We ran r2SCAN meta-GGA on Al13Fe4 (C2/m, No. 12) and found that its mean atomic volume is 14.1 Å³ per atom.
When NScZr (P3m1, No. 156) is calculated with PET-OMAD-S (machine-learned potential), the mean atomic volume is 15.7 Å³ per atom.
When CsInTe2 (C2/c, No. 15) is calculated with optB88-vdW, the mean atomic volume is 43.7 Å³ per atom. In experiments on it, the volume is 42.56 Å³/atom (293 K, diffraction).
We ran HSE06 hybrid DFT on CCdN2 (R-3m, No. 166) (-2.4% biaxial strain parallel to (0001)) and found that its mean atomic volume is 13.0 Å³ per atom. Experimentally, unstrained CCdN2 (R-3m) has a volume of 13.10 Å³/atom (diffraction).
We ran r2SCAN+rVV10 on C20H12FeN8Pd (P-1, No. 2) and found that its mean atomic volume is 10.8 Å³ per atom. In experiments on C20H12FeN8Pd (P-1), the volume is 11.15 Å³/atom (200 K, diffraction).
When TiSi2-type Ge2Ti (+1% biaxial strain parallel to (010)) is calculated with DFT (PBEsol), the mean atomic volume is 15.8 Å³ per atom. When unstrained Ge2Ti (Fddd) is measured, the volume is 15.97 Å³/atom (diffraction).
When ordered GaP0.5As0.25Sb0.25 (P3m1, No. 156) is calculated with PET-OMat-S (machine-learned potential), the mean atomic volume is 23.8 Å³ per atom.
When Au2SrZn9 (I41/amd, No. 141) is calculated with r2SCAN meta-GGA, the mean atomic volume is 16.7 Å³ per atom.
When Ag4Au3Pt2 (P-1, No. 2) is calculated with r2SCAN meta-GGA, the mean atomic volume is 16.8 Å³ per atom.
We ran DFT (PBEsol) on Sc2AsPO6 (R3m) and found that its mean atomic volume is 14.2 Å³ per atom.
When BRh (Immm, No. 71) is calculated with vdW-DF-C09, the mean atomic volume is 10.6 Å³ per atom.
When ordered ZnGa0.5Al0.5 (C2/m, No. 12) (external pressure of 12 GPa) is calculated with HSE06 hybrid DFT, the mean atomic volume is 14.3 Å³ per atom.
When BaCu2O2 (I41/amd) (+2% uniaxial strain along [100]) is calculated with r2SCAN meta-GGA, the mean atomic volume is 16.7 Å³ per atom. In the lab, unstrained BaCu2O2 (I41/amd) shows a volume of 16.48 Å³/atom (diffraction).
We ran r2SCAN meta-GGA on Ta4GaC3 (P63/mmc) and found that its mean atomic volume is 12.7 Å³ per atom.
We ran PET-OMAD-S (machine-learned potential) on ordered InTa0.5Nb0.5O4 (P2, No. 3) (+1.5% biaxial strain parallel to (010)) and found that its mean atomic volume is 12.3 Å³ per atom.
We ran r2SCAN meta-GGA on TiV5 (P2/m, No. 10) and found that its mean atomic volume is 13.9 Å³ per atom.